According to DFT (LDA), trigonal AlInScN3 in P3m1, #156 (+3% strain applied along the [0001] axis) has a theoretical band gap of 1.34 eV. At the DFT-PBE level, tetragonal ordered GeZr0.5Hf0.5O3 in P4/mmm, #123 (fixed Ge2ZrTiO6 cell) shows a theoretical band gap of 1.53 eV. According to r²SCAN+D3, NaSbTe2 in R-3m has a volume of 30.8 Å³/atom. According to HSEsol, tetragonal HgLiRbCl4 in I-4, #82 has a formation energy of -1.48 eV/atom. According to DFT-PBEsol, Mo3Ir in P-6m2 has a density of states within about 0.2 eV of the Fermi level of 0.940 states/eV per atom, a mean Fermi velocity of 4.169 10⁵ m/s, a Drude plasma energy (mean over directions) of 6.270 eV, a Drude plasma energy (in the basal plane) of 6.734 eV, a Drude plasma energy (along c) of 5.222 eV and a resistivity times mean free path, ρλ (mean over directions) of 6.853 10⁻¹⁶ Ω m². At the an optimally tuned hybrid (PBE-based, with a spin-orbit correction) level, orthorhombic SrH2 shows a theoretical excess of the least direct gap over the band gap, by the optimally tuned hybrid of 0.79 eV. At the DFT (r2SCAN) level, hexagonal MoNbSiC in P-6m2, #187 shows a volume of 13.3 Å³/atom. At the r²SCAN+rVV10 level, the (101) surface of tetragonal AlTl3F6 in I4/m, #87 shows a surface energy of 0.29 J/m2. At the DFT (r2SCAN) level, hexagonal Be2Hf in P6/mmm, #191 shows a formation energy of -0.20 eV/atom. At the DFT (r2SCAN) level, tetragonal ReMoSi4 in P4/mmm, #123 shows a density of 8.28 g/cm³, an energy above competing phases of 94 meV/atom, a cohesive energy of 5.64 eV/atom and a states at Fermi level of 0.32 per eV per atom. According to WC, AlSb in F-43m has a hole mass (harmonic mean over directions) of 0.171 m_e. As measured, it has a hole mass of 0.4 m_e (zincblende, 300 K). At the r²SCAN+rVV10 with independent particles and HSE06's gap, at long wavelengths level, trigonal Sr2BaGeBr2 in P-3m1, #164 shows a long-wave birefringence by independent particles of 0.114 and a long-wave refractive index by independent particles of 2.94. According to r²SCAN+U fit to orders, rhombohedral Fe2ZnO4 in R3m, #160 (transition: Curie) has a Curie-Weiss temperature by the fit to orders of -540 K, a magnon bandwidth by the fit to orders of 96 meV and a spin-wave stiffness by the fit to orders of 115 meV Å². In the lab, Fe2ZnO4 (Fd-3m) shows a Curie-Weiss temperature of -25 K (roughly, the lowest of crystals that differ in disorder, from the magnetic susceptibility). At the hybrid DFT (HSE06) level, orthorhombic ZrBO3F in Pmma, #51 shows a theoretical band gap of 5.25 eV. According to PBEsol with the coupling to phonons, hexagonal Al2CaLiSi2 in P63/mmc, #194 has a Sommerfeld coefficient γ of 4.42 mJ/(mol K²). At the TPSS level, rock-salt ZrN in Fm-3m shows a volume of 12.1 Å³/atom. As measured, it has a volume of 11.99 Å³/atom (diffraction). At the a learned potential, on a structure that the potential relaxed and DFT didn't level, hexagonal Sn2CuMn4Sb2 in P-6m2, #187 shows a volume by a learned potential, on a structure that it relaxed and DFT didn't of 19.18 Å³ per atom, a formation energy by a learned potential, on a structure that it relaxed and DFT didn't of -0.054 eV per atom and an energy above rivals by a learned potential, on a structure that it relaxed and DFT didn't of 48 meV per atom. According to DFT (r2SCAN), orthorhombic Co3Se2S in Cmme, #67 has a formation energy of -0.26 eV/atom. According to PET-OMAD-S (machine-learned potential), Ge3Si in P-4m2 has an elastic constant C44 of 53.03 GPa, a Poisson's ratio (Hill average) of 0.247, a Vickers hardness (empirical estimate) of 6.450 GPa, a longitudinal speed of sound in a polycrystal of 5.226 km/s, a transverse speed of sound in a polycrystal of 3.031 km/s and an elastic Debye temperature of 357.6 K. According to DFT-PBEsol, tetragonal AlIn2N3 in I-4m2, #119 (+2.4% strain applied along the [001] axis) has a lattice constant a of 3.340 Å, a lattice constant c of 14.74 Å, a density of 6.030 g/cm³, a mean distance to the nearest neighbour of 2.040 Å, a shortest distance from N to its first shell of neighbours of 1.937 Å and a longest distance from N to its first shell of neighbours of 2.155 Å. At the DFT (r2SCAN) level, monoclinic VNaSiO5 in Cc, #9 shows a density of 3.38 g/cm³, an energy above competing phases of 62 meV/atom and a cohesive energy of 5.71 eV/atom. At the DFT-PBE level, lime (CaO) shows a volume of 14.1 Å³/atom. In experiments on it, the volume is 13.97 Å³/atom (293 K, diffraction). According to DFT (r2SCAN), WCr3B4 in Imm2 has a density of 8.95 g/cm³, an energy above competing phases of 10 meV/atom, a cohesive energy of 5.80 eV/atom and a states at Fermi level of 0.43 per eV per atom. At the DFT (r2SCAN) level, tetragonal MnNaAs in P4/nmm, #129 shows a largest atomic moment of 3.96 μB, a magnetisation of 0.00 T and a lead of parallel spins over the best other order of -461 meV per magnetic atom. As measured, it has an ordered moment of 4.01 μB (powder, for Mn, 14 K, neutron diffraction).